Calculations on the GaSb(100)/Ni2Si interface with DFT-r2SCAN yield an interface energy of 1.18 J/m². Calculations on Li4Al3Cr3Sb2O16 (No. 8) with r2SCAN+U yield a net moment of 0.00 μB per atom. With DFT-r2SCAN, we obtain for MgSnSe2 (R-3m) an electron density of states mass of 1.2 m_e, an effective density of conduction states at 300 K of 3.1e+19 per cm³, a distance to the next conduction band of 1.33 eV, a hole mass of 0.30 m_e, a hole density of states mass of 0.35 m_e and an effective density of valence states at 300 K of 5.3e+18 per cm³. With DFT-r2SCAN, we obtain for LaMn3Au2 intermetallic (No. 191) a density of 9.59 g/cm³, an energy above competing phases of 66 meV/atom, a cohesive energy of 3.82 eV/atom and a states at Fermi level of 0.72 per eV per atom. Measurements on LiBO2 (P21/c) find an optical gap of 7.56 eV (vacuum-UV transmission cutoff). With an optimally tuned hybrid, we obtain for LiBO2 (No. 122) a calculated band gap of 11.10 eV. With DFT-r2SCAN, we obtain for the (101) surface of SrNi2Sb2 (I4/mmm) (ending in half a plane of Sr over Ni) a surface energy of 0.81 J/m². Calculations on La6Ga2Bi intermetallic (No. 71) with DFT-r2SCAN yield an energy of formation of -0.57 eV per atom. With DFT-r2SCAN, we obtain for the (111) surface of In4GeS4 (Pa-3) (ending in half a plane of S over 3 S) an outer atoms move out from slab middle (S) of 0.03 Å.